First-principles data

According to r2SCAN, AlCo$_2$Ge in P4/mmm has a V/N of 11.6 Å3/atom. At the r2SCAN level, Al$_3$Ga$_4$PAs$_6$ in R3m (-1.5% uniaxial strain along [0001]) shows a V/N of 22.2 Å3/atom. According to r²SCAN+rVV10, SnSrSb in Cmcm has a V/N of 34.0 Å3/atom. At the WC level, VFeP$_2$O$_8$F$_2$ in P$\bar{1}$ shows a V/N of 11.4 Å3/atom. In experiments on NbS2Cl2 (C2/m), the volume is 21.90 Å³/atom (diffraction). According to rVV10, NbS2Cl2 in C2/m has a V/N of 22.0 Å3/atom. According to HSE06, Ca2InTaO6 in P21/c has a V/N of 12.5 Å3/atom. According to r2SCAN, Na2SrGeI6 in R3 has a V/N of 39.6 Å3/atom. When FeKO2 (Pbca) is measured, the volume is 15.55 Å³/atom (diffraction). According to PBE, FeKO$_2$ in Pbca has a V/N of 16.0 Å3/atom. According to r²SCAN+SOC, Bi$_3$Cd$_2$Ba$_4$As in Cm has a V/N of 38.5 Å3/atom. According to r²SCAN+rVV10, BiZnAg in C2/m has a V/N of 22.2 Å3/atom. According to r²SCAN+rVV10, KFr$_3$Se$_2$ in P$\bar{4}$m2 has a V/N of 48.3 Å3/atom. At the r²SCAN+D3(BJ) level, CClF$_3$ in Cmc2$_1$ (at 2 GPa) shows a V/N of 13.7 Å3/atom.